compound & space group & measured & functional & remark & result \\
\hline
Ga1 Rb2 Sb2 & Pnma & - & HSE06 & - & calculated smallest direct band-gap energy E$_g$,dir 1.47 eV; calculated fundamental gap including spin–orbit effects 1.45 eV; calculated lowest direct bandgap including spin-orbit interaction 1.47 eV \\
Al1 Cu4 In3 Se8 & P1 & - & r2SCAN with spin–orbit coupling & The undoped crystal's own electrons and holes change the coefficient by 10 μV/K or more up to 10¹⁹ per cm³ at 600 K and up to 10²⁰ at 900 K, and the second set's often at heavier doping and lower temperature too. Those values, of which some even have their sign reversed, hang on the gap, and on giving electrons and holes the same relaxation time. r2SCAN usually makes a gap too narrow. HSE06 gives these bands a gap of 1.01 eV & Seebeck coefficient at zero doping and T = 300 K -419 μV K⁻¹; Seebeck coefficient at zero doping and T = 600 K -203 μV K⁻¹; Seebeck coefficient at zero doping and T = 900 K -143 μV K⁻¹ \\
Sc4NiGe8 & Pmm2 & - & r2SCAN & - & minimum Ni–Ge interatomic distance 2.25 Å; shortest Ge–Ge distance 2.50 Å; minimum Sc–Ge interatomic distance 2.81 Å \\
Al1 La2 Li3 Sn4 & P$\bar{4}$m2 & - & r2SCAN & - & occupation n_5d per La atom 2.1; occupied La 5d band center relative to the Fermi level -2.08 eV; occupation n_4f per La atom 0.2; occupied La 4f band center relative to the Fermi level -1.30 eV; occupation n_3p per Al atom 2.1; occupied Al 3p band center relative to the Fermi level -3.56 eV \\
B2 Sn1 Ta3 & P6$_3$/mmc & - & r2SCAN & - & elastic shear modulus 113 GPa; Young's modulus E 283 GPa; Poisson's ratio σ 0.26; volumetric mass density 12.8 g/cm³; B 194 GPa; A$_U$ 0.29 \\
Mn1 O6 Rh1 Ti1 & P$\bar{3}$1c & - & r2SCAN+U & - & principal EFG component V$_{zz}$ at the Mn site -0.09 ×10²¹ V/m²; asymmetry parameter of the electric field gradient at Mn 0.00; absolute value of the nuclear quadrupole coupling constant of manganese 0.685 MHz; Mn NQR frequency ν$_{NQR}$ (highest line) 0.206 MHz; principal EFG component V$_{zz}$ at the Rh site 7.23 ×10²¹ V/m²; asymmetry parameter of the electric field gradient at Rh 0.00 \\
K6 Mn1 Se4 & P6$_3$mc & - & r2SCAN+rVV10 & - & enthalpy of formation -1.31 eV/atom \\
Al2 Li2 S3 Se1 & C2 & - & PBEsol & - & volume per atom 20.5 Å3/atom \\
As2 Ca1 Ni1 V1 & I$\bar{4}$m2 & - & r2SCAN & - & volume per atom 18.4 Å3/atom \\
Pd5 Ru1 & P$\bar{6}$2m & - & HSE06 & - & lowest optical phonon frequency at Γ (imaginary shown as negative) -287.4 1/cm \\
BGGS & P1 & BaGa2GeS6 (alloy, R3): band gap 3.23 eV & HSE06 & - & calculated E$_{gap}$ 3.90 eV \\
N4 Sc3 Zr2 & C2/m & - & r2SCAN & - & principal EFG component V$_{zz}$ at the Zr site -6.64 ×10²¹ V/m²; asymmetry parameter of the electric field gradient at Zr 0.03; absolute value of the nuclear quadrupole coupling constant of zirconium 28.3 MHz; Zr NQR frequency ν$_{NQR}$ (highest line) 8.48 MHz \\